Calculated properties

Ru2CuAl3 [P4/mmm] / PBEsol+DMFT / Sommerfeld parameter γ 4.200 mJ/(mol K²)
Be2PN3 [Cmc2_1] / GGA-PBEsol / lowest optical phonon frequency at Γ (imaginary shown as negative) 315.7 1/cm / orientationally averaged electronic relative permittivity ε_r,∞ 4.673 / average linear CTE at 300 K 3.702 ppm/°C / mode-averaged Grüneisen parameter at T = 300 K 0.950 / C_P(T = 300 K) 74.64 J/(mol K) / entropy at 298.15 K 39.984 J/(mol K); vs expt.: linear thermal expansion coefficient = 6.5 10⁻⁶/K (323 to 1173 K, high-temperature powder X-ray diffraction under Ar)